Computed values

compound & symmetry & system & experiment & method & volume [Å³ per atom] \\
\hline
titanium oxide (Ti4O5) & I4/m, tetragonal & - & - & r²SCAN+U & 10.6 \\
Pb2STe & R-3m, rhombohedral & 2 GPa & - & LDA & 27.6 \\
TlNaS2O7 & P-1, triclinic & - & - & r2SCAN & 14.7 \\
silver gold telluride (Ag3AuTe2) & Ibam, orthorhombic & - & Ag3AuTe2 (I4132): volume 23.37 Å³/atom (diffraction) & r²SCAN+rVV10 & 24.5 \\
ZnNa2SiSe2S2 & C2, monoclinic & - & - & optPBE-vdW & 23.9 \\
thulium lead germanide (Tm5Pb3Ge) & P63/mcm, hexagonal & - & - & PBEsol & 25.1 \\
magnesium silver tin selenide (MgAg2SnSe4) & P-42m, tetragonal & - & - & PBEsol & 26.7 \\
Ca4ZnSn2 intermetallic & R-3m, rhombohedral & - & - & r2SCAN & 30.6 \\